We ran GW (G0W0 from PBE) on ordered Ga0.25Al0.75N (#215) (+1.6% (001) biaxial strain) and found that its computed lowest direct bandgap is 4.502 eV. Experiment gives Ga0.25Al0.75N (alloy, wurtzite, P63mc) a band gap of 5.25 eV (film, 300 K, deep-UV photoluminescence).
We ran DFT-PBE on CHfN3V3 (#99) and found that its N(E) within ~0.2 eV of EF is 0.770 states/eV per atom.
When Cd3Mg12Ni2 (#139) is calculated with DFT-r2SCAN, the average volume per atom is 20.2 Å^3/atom.
When Ca2ZnAl3 (R-3m) is calculated with DFT-PBEsol, the computed Eg is 0.00 eV.
When MnO3Te (#186) is calculated with r2SCAN+U, the mass density is 4.76 g cm⁻³.
When a two-dimensional crystal of 4H-GaSe (2 ML) is calculated with PET-OMat-S+D3(BJ) (machine-learned potential), the cleavage energy Ecl is 0.30 J/m^2.
We ran DFT-r2SCAN on AsLaO4 (#88) and found that its mass density is 5.77 g cm⁻³, its decomposition energy (negative if stable) is 8 meV/atom and its atomisation energy per atom is 5.63 eV atom⁻¹.
We ran DFT-r2SCAN on CuNiZn (#151) and found that its net magnetization is 0.00 μB per atom.
We ran DFT-HSE06 on B2S3 (#176) and found that its computed minimum direct band gap is 3.02 eV.
When Cr3O4 (P-1) is calculated with r2SCAN+U, the net magnetization is 0.00 μB per atom.
When C15b LaMgNi4 is calculated with DFT-PBE, the ΔHf is -0.31 eV atom⁻¹.
We ran r2SCAN+rVV10 on AsI5La2Li2 (#65) and found that its electron effective mass is 0.28 m_e.
We ran DFT-r2SCAN on L12 In3Y (under 6 GPa) and found that its resistivity ρ at 300 K is 10.7 μΩ-cm. Measurements on In3Y (Pm-3m) at ambient pressure find a resistivity of 8 μΩ cm (single crystal, 295 K, four-wire resistance).
When KBa2NPo (Pmc21) is calculated with r2SCAN+rVV10, the average volume per atom is 34.0 Å^3/atom.
We ran r2SCAN+rVV10 on NaCl3 (R-3m) and found that its net magnetization is 0.00 μB per atom.
We ran r2SCAN+rVV10 on Ba3CCl4N2 (#166) and found that its average volume per atom is 27.4 Å^3/atom.